Simulation summary

Calculations on Y₅MgZn₆ [#71] with r²SCAN yield an interband ε2 (0.5 eV) of 80, an interband ε2 (0.75 eV) of 38, an interband ε2 (1 eV) of 21, an interband ε2 (1.25 eV) of 17, an interband ε2 (1.5 eV) of 16 and an interband ε2 (2 eV) of 18.

Calculations on ZnSc₂VO₆ [#1] with r²SCAN+U and HSE06 yield a largest longitudinal e of 3.12 C/m², a largest longitudinal d of 19.5 pC/N, a largest shear d of 30.4 pC/N, a size of hydrostatic d of 18.2 pC/N, a largest longitudinal g of 69.5 mV m/N and a largest thickness coupling k2 of 18.2 %.

With r²SCAN, we obtain for HoHP₄O₁₂ [#14] a field gradient Vzz (H) of 2.64 ×10²¹ V/m², a field gradient's asymmetry (H) of 0.15, a quadrupole coupling size (H) of 0.182 MHz and a highest NQR line (H) of 0.144 MHz.

With r²SCAN, we obtain for Pb₃Mg₂Se₅ [#166] ((112̄0) biaxial strain, ε = +1%) a volume of 26.1 Å³ per atom.

Calculations on BaCu₂GeS₄ [#152] ((0001) biaxial strain, ε = +1.6%) with revPBE0 yield a computed band gap of 3.14 eV. Experiment gives unstrained BaCu2GeS4 (P3121) a band gap of 2.47 eV (powder).

Calculations on TlHgScF₆ [#149] with HSE yield a computed least direct gap of 4.33 eV, a computed band gap with spin-orbit coupling of 4.20 eV and a computed least direct gap with spin-orbit coupling of 4.31 eV.

With r²SCAN+rVV10, we obtain for KCuHg2Br6 [P1] a quadrupole coupling size (Cu) of 12.6 MHz and a highest NQR line (Cu) of 7.12 MHz.

Calculations on holes in Ge2SeS [Pmc21] with HSE06 + spin-orbit coupling yield a Seebeck coefficient at 900 K (doping 1e+18 per cm³) of 710 μV/K, a Seebeck coefficient at 900 K (doping 1e+19 per cm³) of 512 μV/K, a Seebeck coefficient at 900 K (doping 1e+20 per cm³) of 319 μV/K and a Seebeck coefficient at 900 K (doping 1e+21 per cm³) of 145 μV/K.